Simulation summary

When TeO2 (Fm-3m) is calculated with DFT-HSE06, the average volume per atom is 12 Å³ per atom. Measurements on TeO2 (P41212) find a volume of 14.66 Å³/atom (diffraction). When Zr3AuC (Cmcm) is calculated with DFT-r2SCAN, the average volume per atom is 18 Å³ per atom. When KHgAlF6 (P-31c) is calculated with DFT-r2SCAN, the average volume per atom is 16 Å³ per atom. We ran DFT-r2SCAN on InCu3O6 (R-3m) and found that its average volume per atom is 10 Å³ per atom. We ran AM05 on AlB2-type MgB2 and found that its average volume per atom is 10 Å³ per atom. In the lab, it shows a volume of 9.68 Å³/atom (diffraction). When Y3Cu2Ag (P4/mmm) is calculated with PET-MAD-S 1.6 (machine-learned potential), the average volume per atom is 22 Å³ per atom. When Al2Sr3As3P (C2) (-2.4% [100] uniaxial strain) is calculated with DFT-r2SCAN, the average volume per atom is 26 Å³ per atom. We ran r2SCAN+rVV10 on K4LiPa3S8 (R-3m) and found that its average volume per atom is 26 Å³ per atom. We ran DFT-r2SCAN on MgScAcGe2 (I-4m2) and found that its average volume per atom is 24 Å³ per atom. When UBi2K2S6 (C2/m) is calculated with r2SCAN+rVV10, the average volume per atom is 29 Å³ per atom. We ran DFT-HSE06 on ordered MgS0.5Te0.5 (P3m1) (-3% [0001] uniaxial strain) and found that its average volume per atom is 28 Å³ per atom. When Ba3Ge6O9N4 (P3) is calculated with DFT-r2SCAN, the average volume per atom is 16 Å³ per atom. When C10H8MnN14 (P-1) is calculated with r2SCAN+rVV10, the average volume per atom is 11 Å³ per atom. We ran r2SCAN+rVV10 on AsS2 (P2_1) and found that its average volume per atom is 23 Å³ per atom. When SnHgK2 (Cmcm) is calculated with DFT-r2SCAN, the average volume per atom is 38 Å³ per atom. We ran DFT-r2SCAN on Sc3Co2Ga4 (C2/m) and found that its average volume per atom is 17 Å³ per atom. When NiGe (P4/nmm) is calculated with DFT-PBEsol, the average volume per atom is 13 Å³ per atom. As measured, NiGe (Pnma) has a volume of 13.40 Å³/atom (diffraction). When YKO2 (P6_3/mmc) is calculated with DFT-r2SCAN, the average volume per atom is 16 Å³ per atom. When Pd7Mg3As4 (C2/m) is calculated with DFT-r2SCAN, the average volume per atom is 17 Å³ per atom. When AlB5N6 (P3m1) (at 6 GPa) is calculated with DFT-PBEsol, the average volume per atom is 6 Å³ per atom. When Cu3SbTe4 (P-43m) is calculated with r2SCAN+D4, the average volume per atom is 28 Å³ per atom. When MgGa11Nb3O24 (Cm) is calculated with DFT-r2SCAN, the average volume per atom is 12 Å³ per atom. When ZnMgGeO4 (Imma) is calculated with MACE-MPA-0+D3(BJ) (machine-learned potential), the average volume per atom is 11 Å³ per atom. When AgCu9 (P4/mmm) is calculated with DFT-r2SCAN, the average volume per atom is 12 Å³ per atom.